{"formula": "GaO4Sr2", "sg": "I4/mmm, No. 139", "xc": "PBEsol", "lowest zone-center optical phonon frequency (negative if imaginary) [cm⁻¹]": 107.1}
{"formula": "CoSn2", "sg": "I4/mcm, No. 140", "xc": "MACE-MPA-0 (machine-learned potential)", "V/N [A^3/atom]": 18.6, "observed": "volume = 18.42 Å³/atom (diffraction)"}
{"formula": "MnTa", "sg": "Pm-3m, No. 221", "xc": "r2SCAN", "Fermi-level DOS projected onto Ta 5d orbitals (per eV per Ta atom)": 0.12, "Fermi-level DOS projected onto Mn 3d orbitals (per eV per Mn atom)": 0.19}
{"formula": "AgAt(110)", "sg": "F-43m, No. 216", "case": "film thickness 11.7 Å", "xc": "r2SCAN+D3(BJ)", "remark": "doubtful: the cells may differ in a second way, such as a distortion that only some of them made, so their differences needn't come from the stated change", "surface electron affinity χ [eV]": 4.58}
{"formula": "In3Ga3N4As2", "sg": "Cm", "case": "neutral In vacancy (next to 3 N), 36-atom cell, from the pure elements", "xc": "SevenNet-l3i5 (machine-learned potential)", "defect formation energy [eV]": 2.21}
{"formula": "In3PdPt2Sc3(11-21)", "sg": "P-62m, No. 189", "case": "top layer half a layer of Pd, then In", "xc": "r2SCAN", "electron work function [eV]": 4.14}
{"formula": "CuFr2H3", "sg": "C2/c, No. 15", "xc": "r2SCAN", "mean atoms-in-molecules (AIM) charge on Fr [e]": 0.76, "mean atoms-in-molecules (AIM) charge on Cu [e]": 0.13, "mean atoms-in-molecules (AIM) charge on H [e]": -0.55}
{"formula": "Ag3F10K4", "sg": "I4/mmm, No. 139", "xc": "r2SCAN", "mean atoms-in-molecules (AIM) basin volume for K [Å³]": 20.4, "mean atoms-in-molecules (AIM) basin volume for Ag [Å³]": 14.0, "mean atoms-in-molecules (AIM) basin volume for F [Å³]": 15.7}
{"formula": "Ba2NH", "sg": "R-3m", "xc": "r2SCAN", "magnitude of the N quadrupole coupling constant [MHz]": 0.214, "highest nuclear quadrupole resonance frequency of nitrogen [MHz]": 0.160, "Vzz at the H nucleus [×10²¹ V/m²]": 0.036, "(Vxx − Vyy)/Vzz at the H site": 0.00, "magnitude of the H quadrupole coupling constant [MHz]": 0.0025, "highest nuclear quadrupole resonance frequency of hydrogen [MHz]": 0.0018}
{"formula": "D022 Pt3V", "sg": "I4/mmm, No. 139", "case": "+1.5% uniaxial deformation along [110]", "xc": "optB88-vdW", "total magnetic moment per atom [Bohr magnetons per atom]": 0.15, "observed": "unstrained Pt3V (I4/mmm): saturation moment per atom = 0.025 μB (4.2 K, high-field magnetization to 150 kOe)"}
{"formula": "Bi2WO4(TeO3)2", "sg": "C2/c", "case": "Bi on Te's site", "xc": "r2SCAN+rVV10 with HSE06 band edges", "number of unpaired electrons (q = +2)": 1, "number of unpaired electrons (q = +1)": 0.00, "number of unpaired electrons (q = -1)": 0.00}
{"formula": "LaMn7O12", "sg": "Im-3, No. 204", "xc": "r2SCAN", "saturation magnetization [T]": 1.57, "P(EF) [%]": 100, "observed": "LaMn7O12 (C2/m): net moment = 0.2 μB/atom (a remanent moment, at a low temperature, by magnetisation measurements, on a polycrystal)"}